DFT results

Zn5SSe3Te (R3m)
functional: DFT-LDA
calculated band gap: 0.4 eV

RbKAgO(NO₃) (Pca2₁)
functional: HSE06 hybrid DFT
calculated band gap: 2.2 eV

Fe2PdNi5 (Pbam), +1% biaxial strain in the (001) plane
functional: GGA-PBEsol
calculated band gap: 0.0 eV

MoSnO2 (P3m1)
functional: HSE03
calculated band gap: 0.0 eV

K₅CoO₂S (P4/mmm)
functional: HSE06 hybrid DFT
calculated band gap: 2.4 eV

MgGeN₂ (P2₁/c), (010) surface, 9.8 Å slab
functional: HSE06 hybrid DFT
calculated band gap: 3.5 eV
observed: MgGeN2 (Pna21): band gap = 4.28 eV (film, optical transmittance)

Mg4HgPbSe4Te2 (Cm), +3% biaxial strain in the (010) plane, other dimensions held
functional: HSE06 hybrid DFT
calculated band gap: 1.6 eV

LaPd₂Au (Pmma)
functional: r2SCAN meta-GGA
calculated band gap: 0.0 eV

CsAs₃O₈ (P-3)
functional: HSE06 hybrid DFT
calculated band gap: 4.7 eV

Se₂Br (C2/m)
functional: B1WC
calculated band gap: 1.1 eV

Ca2Ni4SnAs3 (P-4m2)
functional: r2SCAN meta-GGA
calculated band gap: 0.0 eV

NbRh₂Cu (P4/mmm), at the lattice parameters of ZrRh₂Cu
functional: HSE06 hybrid DFT
calculated band gap: 0.0 eV

VSe₄Br (C2/c)
functional: r2SCAN+rVV10
calculated band gap: 0.3 eV

LiGe₁₀MoTe₈Se₄ (P3m1)
functional: HSE06 hybrid DFT
calculated band gap: 0.7 eV

C9H8O4S (P-1)
functional: HSE06 hybrid DFT
calculated band gap: 3.3 eV

BaHfSe₃ (P6₃/mmc)
functional: HSE06 hybrid DFT
calculated band gap: 0.2 eV